Compound; Symmetry; System; Method; Result; measured
N8Si5Ti; Pm; -; HSE; calculated minimum direct band gap 3.660 eV; -
Pd4S; P-42_1c; -; r²SCAN+rVV10; "maximum plasma frequency over all directions 2.87 eV; plasma frequency spread Δωp (max − min) 0.74 eV"; -
Ag3ClGeS3; Cmc2_1; -; r²SCAN+rVV10; calculated Eg (direct) 0.89 eV; -
Mg2N2Sr; P-3m1; [11-20] axis strained uniaxially by +0.8%; GGA-PBEsol; "unit-cell parameter a 3.609 angstrom; c 6.315 angstrom; ρ_calc 3.810 g cm⁻³; ⟨dNN⟩ 2.270 angstrom; shortest Mg nearest-neighbour distance 2.158 angstrom; longest Mg–X distance (X = first-shell neighbor) 2.232 angstrom"; unstrained Mg2N2Sr (P-3m1): a = 3.622, c = 6.359 Å
delta′-NNb; P6_3/mmc; (0001)-plane biaxial strain: +2.4%; PET-MAD-S 1.6 (machine-learned potential); cell volume per atom 11.2 Å³ per atom; unstrained NNb (P63/mmc): volume 10.55 Å³/atom (diffraction)
MnO3Tc; R3c; double counting: following, kelvin: 600; PBEsol+DMFT at 600 K, paramagnetic; "charge gap of the paramagnetic DMFT solution 1.6 eV; largest screened local moment along one axis from paramagnetic DMFT 4.8 Bohr magnetons; largest instantaneous local magnetic moment along one axis from DMFT 4.83 Bohr magnetons"; -
Mg2Ni2Zr; I4/mmm; -; r²SCAN; "ρ_calc 5.06 g cm⁻³; formation energy ΔEcp relative to the most competing phases 49 meV per atom; cohesion energy 3.91 eV/atom; electronic DOS g(EF) 0.53 per eV per atom"; -
CoGe3Ni3Sb; Pm; -; r²SCAN; "shear modulus μ 67 GPa; Young modulus 173 GPa"; -